Calculated properties

Q: What does PBEsol give for CaBe2As2 (P-3m1)?
A: The electron effective mass is 0.39 m0.

Q: What does LDA give for Ru2GeSi (P21) (-0.8% uniaxial strain along [010]) (remark: doubtful: the gap is so narrow that the bands may be crossed or inverted)?
A: The calculated Eg is 0.11 eV.
Measurements on unstrained RuSi0.5Ge0.5 (alloy, P213) find a band gap of 0.2 eV (electrical transport).

Task: estimate the revTPSS result for V_Ge^{0} (next to 2 Ge and 2 Si) in ordered Si0.5Ge0.25Sn0.25 (Cm) (relative to the pure elements, supercell of 36 atoms) (remark: doubtful: it includes the strain energy of another functional's geometry).
Answer: defect formation enthalpy ΔHf 2.67 eV

Q: What does a hybrid's calculation of manganese's light (HSE06 ΔSCF on r2SCAN+U's structure, scaled to measurement) give for VZnCsO4 (Pna2_1)?
A: The Eem(Mn²⁺) is 1.91 eV.

Task: estimate the r2SCAN+D3(BJ)-ATM result for a sheet of NbMoSe4 (Pmma) (4 layers).
Answer: cleaving energy 0.36 J/m2

Q: What does PBEsol+U give for rock-salt ZnO?
A: The calculated direct gap Eg,dir is 2.113 eV.
When ZnO (P63mc) is measured, the band gap is 3.2 eV (bulk).

Q: What does r2SCAN give for CaU4O13 (P-1)?
A: The bulk modulus B is 64 GPa.

Q: What does VASP (PBEsol with hybrid band edges) give for a solid solution of 20 mol% GaAs in GaP, Zn-doped at a level of 10^19.3 cm⁻³, after growth at 1000 °C with anion share 0.48?
A: The log₁₀ of the hole density in cm⁻³ is 19.28, the EA − EV is 0.0405 eV and the supersaturation (μ − μ_sat) is -0.240 eV.

Task: estimate the an optimally tuned hybrid (PBE-based, with a spin-orbit correction) result for TaScO2F4 (Amm2).
Answer: excess of the minimum direct energy gap over Eg as predicted by the optimally tuned hybrid 0.99 eV

Task: estimate the r2SCAN result for Be4ScP4 (P-3m1).
Answer: mass density 2.57 g/cm^3, energy relative to competing phases 76 meV per atom, atomisation energy per atom 4.22 eV atom⁻¹ and DOS at EF 0.20 per eV per atom

Q: What does PBEsol+U+V give for FeF3 (R32) (element: Fe)?
A: The mean U_LR is 5.87 eV, the linear-response inter-site V averaged over the ligands is 1.34 eV and the fraction of d character at the top of the valence band in PBEsol+U+V is 12 %.

Task: estimate the PBEsol result for rock-salt LaTe (Fm-3m).
Answer: electron MFP at 300 K 5.977 nm